CsRbPtP₂ (Cmcm); r²SCAN+rVV10, harmonic; lattice vibrational entropy (r2SCAN, T = 298 K) 213.5 J/(mol K); softest cell-doubling zone-boundary phonon in r2SCAN (imaginary frequencies given as negative) 30 cm^-1; r2SCAN maximum zone-center phonon frequency without the nonanalytic correction 507 cm^-1; first moment of the normalized r2SCAN phonon density of states 146 cm^-1; phonon zero-point energy computed with the r2SCAN functional 27.2 meV atom⁻¹; first phonon band gap edge ratio from r2SCAN (upper/lower, 1 when there is no gap) 1.44
strontium metaborate (SrB2O4) (C2); PBEsol, harmonic, at constant volume; PBEsol harmonic phonon heat capacity CV at 298 K 106.4 J/(mol K)
half-Heusler ZrRuTe, element: Te; PBEsol, harmonic; ratio of upper to lower edge frequency of the lowest phonon band gap (PBEsol, 1 if no gap) 1; ZPE (PBEsol) 31.7 meV atom⁻¹; vibrational contribution to the entropy at T = 298 K from DFT-PBEsol 95.7 J/(mol K); PBEsol harmonic phonon heat capacity CV at 298 K 70.5 J/(mol K); PBEsol tellurium phonon band center 150 cm^-1; PBEsol rms displacement of Te along one axis at 298 K 0.063 angstrom
In₂GaPSb₂ (I4̄m2); PBEsol; lowest optical-branch frequency at the BZ center (negative for an imaginary mode) 41.41 cm^-1; orientation-averaged linear thermal expansion coefficient αL(300 K) 5.571 ppm/°C; thermodynamic Grüneisen parameter γth at 300 K 0.652; Cp (300 K) 142.20 J/(mol K); absolute entropy at 298.15 K 232.50 J/(mol K)
BaAuSb (P6₃/mmc); PET-OMAD-S (machine-learned potential); lowest optical-branch frequency at the BZ center (negative for an imaginary mode) 44.08 cm^-1; orientation-averaged linear thermal expansion coefficient αL(300 K) 14.58 ppm/°C; linear thermal expansivity normal to the c-axis at 300 K 8.327 ppm/°C; linear thermal expansion coefficient parallel to the c axis at 300 K 27.09 ppm/°C; thermodynamic Grüneisen parameter γth at 300 K 1.447; Cp (300 K) 75.00 J/(mol K)
strontium bromide (SrBr2) (C2/m); r²SCAN, harmonic; first phonon band gap edge ratio from r2SCAN (upper/lower, 1 when there is no gap) 1; phonon zero-point energy computed with the r2SCAN functional 17.8 meV atom⁻¹; lattice vibrational entropy (r2SCAN, T = 298 K) 141.6 J/(mol K) [lab value: SrBr2 (P4/n): standard entropy = 32.3 cal/(mol K) (single crystal, 298 K)]
zircon-type hafnium orthosilicate (HfSiO4); PBEsol; lowest optical-branch frequency at the BZ center (negative for an imaginary mode) 134.8 cm^-1; orientation-averaged linear thermal expansion coefficient αL(300 K) 2.808 ppm/°C; thermodynamic Grüneisen parameter γth at 300 K 0.743; Cp (300 K) 101.16 J/(mol K); absolute entropy at 298.15 K 91.56 J/(mol K) [lab value: linear thermal expansion coefficient = 2.77 10⁻⁶/K (polycrystal, 298 K, high-temperature XRD)]
KAuTe (P6₃/mmc); PBEsol; absolute entropy at 298.15 K 149.25 J/(mol K)
BaHf(BO₃)₂ (R3̄); r²SCAN, quasi-harmonic to first order, at constant pressure; r2SCAN isobaric heat capacity at 300 K 165 J/(mol K)
YbYSn4 (Amm2); r²SCAN, harmonic, at constant volume; CV(298 K) from r2SCAN harmonic phonons 146.4 J/(mol K)
rock-salt scandium mononitride (ScN) (Fm3̄m); PBEsol; orientation-averaged linear thermal expansion coefficient αL(300 K) 7.637 ppm/°C; thermodynamic Grüneisen parameter γth at 300 K 1.752; Cp (300 K) 38.16 J/(mol K); absolute entropy at 298.15 K 29.90 J/(mol K) [lab value: linear thermal expansion coefficient = 8.1 10⁻⁶/K (Debye-Scherrer X-ray diffraction), heat capacity = 37 J/(mol K), standard entropy = 7.1 cal/(mol K) (298 K)]
Cs2Sr(O2)2 (I-42d); PET-MAD, harmonic (on a structure that the potential relaxed and DFT didn't); upper edge divided by lower edge of the lowest-frequency gap in the phonon spectrum computed with a machine-learning force field (1 without a gap) 1.04; EZP (ML potential) 43.4 meV atom⁻¹; S_vib (298 K, MLIP) 225.4 J/(mol K); harmonic heat capacity at 298 K by a learned potential 151.9 J/(mol K)
YAgS2 (R-3m); r²SCAN+rVV10, harmonic; first phonon band gap edge ratio from r2SCAN (upper/lower, 1 when there is no gap) 1.09; phonon zero-point energy computed with the r2SCAN functional 29.1 meV atom⁻¹; lattice vibrational entropy (r2SCAN, T = 298 K) 154.8 J/(mol K); CV(298 K) from r2SCAN harmonic phonons 94.0 J/(mol K)
VO (P63/mmc); harmonic phonons (r²SCAN, with PBE+U's Born charges); CV(298 K) from r2SCAN harmonic phonons 38.6 J/(mol K) [lab value: VO (Fm-3m): heat capacity = 10.86 cal/(mol K) (298 K)]
D022 NbPd3 (I4/mmm); PBEsol; lowest optical-branch frequency at the BZ center (negative for an imaginary mode) 154.9 cm^-1; orientation-averaged linear thermal expansion coefficient αL(300 K) 8.894 ppm/°C; linear thermal expansivity normal to the c-axis at 300 K 7.476 ppm/°C; linear thermal expansion coefficient parallel to the c axis at 300 K 11.73 ppm/°C; thermodynamic Grüneisen parameter γth at 300 K 2.286; Cp (300 K) 98.12 J/(mol K)
CuScTeSe (P2₁/m), temperature: 300; self-consistent phonons (a learned potential corrected by PBEsol, on DFT's structure as the potential relaxed it when warm); SCPH phonon entropy at 300 K using a machine-learned potential corrected to PBEsol 148.4 J/(mol K); dynamical stabilization temperature (SCPH, PBEsol-corrected potential) 0.0 K; degree of anharmonicity at 300 K neglecting zero-point vibrations, from SCPH with a PBEsol-corrected machine-learning potential 0.28
BaSr4O5 (I4/mmm); a learned potential, harmonic, at constant volume, on a structure that the potential relaxed and DFT didn't; harmonic heat capacity at 298 K by a learned potential 225 J/(mol K)
L12 ScAl3 (Pm-3m); PBEsol; orientation-averaged linear thermal expansion coefficient αL(300 K) 12.47 ppm/°C; thermodynamic Grüneisen parameter γth at 300 K 1.563; Cp (300 K) 91.16 J/(mol K); absolute entropy at 298.15 K 93.52 J/(mol K) [lab value: linear thermal expansion coefficient = 16 10⁻⁶/K (polycrystal, 298 to 1173 K, push-rod dilatometry)]
KLaTe₂ (R3̄m); PBEsol; lowest optical-branch frequency at the BZ center (negative for an imaginary mode) 87.80 cm^-1; orientation-averaged linear thermal expansion coefficient αL(300 K) 18.35 ppm/°C; thermodynamic Grüneisen parameter γth at 300 K 1.346; Cp (300 K) 100.12 J/(mol K); absolute entropy at 298.15 K 186.80 J/(mol K)
alpha-tantalum metal (Ta); PBEsol; orientation-averaged linear thermal expansion coefficient αL(300 K) 6.552 ppm/°C; thermodynamic Grüneisen parameter γth at 300 K 1.714; Cp (300 K) 25.42 J/(mol K); absolute entropy at 298.15 K 41.24 J/(mol K) [lab value: linear thermal expansion coefficient = 6.3 10⁻⁶/K (bcc, 298 K), Grüneisen parameter = 1.68, heat capacity = 25.3 J/(mol K) (bcc, 298 K), standard entropy = 41.5 J/(mol K) (298.15 K, evaluated compilation)]
Nd₂ZnGa (Fm3̄m); a learned potential, harmonic, at constant volume, on a structure that the potential relaxed and DFT didn't; harmonic heat capacity at 298 K by a learned potential 97.6 J/(mol K)
DyTaN₂ (P6₃/mmc); PET-OMat, harmonic, at constant volume, on a structure that the potential relaxed and DFT didn't; harmonic heat capacity at 298 K by a learned potential 77.6 J/(mol K)
NbP2 (C2/m); a learned potential, quasi-harmonic to first order, at constant pressure, on a structure that the potential relaxed and DFT didn't; heat capacity at constant pressure at 300 K by a learned potential 63.6 J/(mol K)
Ba₃Ho₂O₆ (R3̄c); a learned potential, harmonic, at constant volume, on a structure that the potential relaxed and DFT didn't; harmonic heat capacity at 298 K by a learned potential 241 J/(mol K)